Simulation summary

K4La3PuTe8 [R-3m, #166]; r2SCAN+rVV10; main component V_zz of the EFG tensor at La 1.95 ×10²¹ V/m²; η_Q(La) 0.30; magnitude of C_Q(La) 9.69 MHz; max. NQR freq. (La) 2.06 MHz
LiCuBi2Se4 [P2/m]; PET-OMat-S (machine-learned potential); lowest optical phonon frequency at Γ (imaginary shown as negative) -29.89 cm^-1
Y3GaC [Pm-3m, #221]; r2SCAN; volume 22.9 A^3/atom
Hf3ZrO8 [I-42m, #121]; r2SCAN; α_e 3.07; electron polaron binding energy 194 meV; polaron-renormalized electron effective mass 2.0 m_0; average LO phonon energy 60 meV
Ga4Al3Sb4As3 [Imm2]; r2SCAN; aggregate compressional wave velocity V_P 4.800 km s⁻¹; isotropic aggregate V_S 2.793 km s⁻¹; elastic-constant Debye temperature T_D 309.9 K
BaTeSe [Amm2, #38]; r2SCAN+rVV10; DOS at the Fermi level (SOC included) 0.22 per eV per atom
Ca(SCN)2·4H2O [P3_221, #154]; r2SCAN (remark: signs depend on the cell's orientation); second harmonic generation (SHG) coefficient d11 0.28 pm/V
calcium tellurite [P2_1, #4]; a hybrid's calculation of manganese's light (HSE06 ΔSCF on r2SCAN+U's structure, scaled to measurement); luminescence energy of divalent manganese 1.621 eV